First-principles data

formula  symmetry  system  theory  result  experiment
Ta$_2$WRu intermetallic  P4/mmm, #123  (110) face, 11.2 Å thick  PBEsol  work function Φ 4.75 eV  -
EuYb2P2  P-3m1  -  r²SCAN  mass density 6.96 g/cc; energy above the convex hull of competing phases 77 meV per atom; cohesive energy E$_c$ 3.93 eV per atom; electronic density of states at the Fermi level N(E$_F$) 0.91 per eV per atom  -
Fe$_3$Ni$_5$ intermetallic  Pmm2, #25  -  PET-OMat-S (machine-learned potential)  lowest Γ-point phonon frequency excluding acoustic modes (imaginary reported as negative) 122.6 cm^-1  -
Be(OH)F  Cc, #9  -  PBEsol  net magnetization 0.00 μ_B/atom  -
lonsdaleite Si  -  -  MS2  calculated bandgap energy 0.89 eV  band gap = 1.2 eV (4-layer polytype, optical transmission)
ZrGeO$_4$  I4$_1$/a, #88  (001) face, 5.3 Å thick  HSE06@PBE  calculated smallest direct gap 5.712 eV  -
fcc Rh  -  -  PBEsol  electronic DOS in a window of about ±0.4 eV centered on the Fermi energy 1.357 states/eV per atom; Hill-averaged shear modulus G$_H$ 174.4 GPa; Hill-averaged Young's modulus 437.7 GPa; second-order elastic constant C$_{11}$ 473.1 GPa; second-order elastic constant C$_{12}$ 209.5 GPa; second-order elastic constant C$_{44}$ 210.5 GPa  shear modulus = 147 GPa (fcc), Young's modulus = 372 GPa (298 K), C11 = 412.6 GPa (single crystal, 300 K), C12 = 194 GPa (single crystal), C44 = 184 GPa (single crystal)
CsTlO$_2$ (cesium thallium oxide)  P6$_3$/mmc, #194  -  HSE06  calculated bandgap energy 2.19 eV  -
rock-salt MgS  Fm-3m  -  PBE  volume per atom 18.3 Å³ per atom  volume = 17.61 Å³/atom (diffraction)
GeSb$_2$Se$_4$  R-3m, #166  -  r2SCAN+rVV10  min. optical phonon freq. 23 cm^-1; highest phonon frequency at Γ with the non-analytical term correction 210 cm^-1  -
Li2Sn5  P4/mbm  wavelength: 633, thickness: 10  r2SCAN+rVV10  CIE 1976 a,b chroma 1; solar absorptance of a flat surface 13 %; daylight transmittance at a film thickness of 10 nm 18 %; photon-energy span of the hyperbolic band 0.00 eV; 633 nm reflectivity contrast between light polarizations 6 points  -
NbPdP$_8$ (niobium palladium phosphide)  P-31c, #163  -  r²SCAN  mass density 4.63 g/cc; cohesive energy E$_c$ 4.13 eV per atom; electronic density of states at the Fermi level N(E$_F$) 0.24 per eV per atom  -